Calculated properties

formula & space group & system & functional & remark & enthalpy of formation [eV/atom] & expt. \\
\hline
Pd$_{14}$AgBi & P4/mmm, #123 & - & r2SCAN meta-GGA & - & -0.08 & - \\
CoAu$_5$Zn$_6$ & C2/m, #12 & - & r2SCAN meta-GGA & - & -0.17 & - \\
LaYRu$_4$ & R3m, #160 & - & r2SCAN meta-GGA & - & -0.16 & - \\
Sc$_3$Co$_2$Ag$_3$ & P$\bar{6}$2m, #189 & - & GGA-PBEsol & - & -0.25 & - \\
GeSn$_4$C & Cm, #8 & - & r2SCAN meta-GGA & - & 0.41 & - \\
ZrGa2-type TiAl$_2$ & - & - & r2SCAN meta-GGA & - & -0.48 & - \\
Ti$_2$Ir & I4/mcm, #140 & - & r2SCAN meta-GGA & - & -0.64 & - \\
LaCrO3 & R-3c & - & r2SCAN meta-GGA & not the ground state & -3.17 & LaCrO3 (Pnma): formation enthalpy -1536 kJ/mol (298.15 K, from solid-state cell emf measured at 875-1175 K) \\
Cs$_2$GdTbTe$_4$ & P$\bar{3}$m1, #164 & - & r2SCAN+rVV10 & - & -1.66 & - \\
K$_4$Tl$_3$MnO$_8$ & C2/m, #12 & - & r2SCAN meta-GGA & - & -1.33 & - \\
Nb5Se2Sb2 & I4/m & random alloy & r2SCAN meta-GGA & - & -0.57 & - \\
ZrSnS$_3$ & Pnma, #62 & - & PBE0 & - & -1.25 & - \\
Ba2RhCu2 & R-3m & - & r2SCAN+rVV10 & - & -0.07 & - \\
Y$_4$ZrN$_5$ & I4/m, #87 & - & BEEF-vdW & - & -1.73 & - \\
CsCaLaI$_6$ & P312, #149 & - & PET-MAD-S 1.6 (machine-learned potential) & - & -1.96 & - \\
In$_4$GaTe$_3$Se$_2$ & R3m, #160 & - & PET-MAD-S 1.6 (machine-learned potential) & - & -0.42 & - \\